DFT results

At the r2SCAN level, VRh2Ir (P4/mmm) shows a density of 13.75 g/cm^3, a ⟨dNN⟩ of 2.665 Å, a lattice constant a of 3.769 Å, a c lattice constant of 3.817 Å and an average Ir-site bond length (12 nearest neighbors) of 2.677 Å. At the HSEsol level, sodium indate (#166) shows a calculated minimum direct band gap of 3.74 eV. Measurements on it find a band gap of 3.85 eV (powder, diffuse reflectance).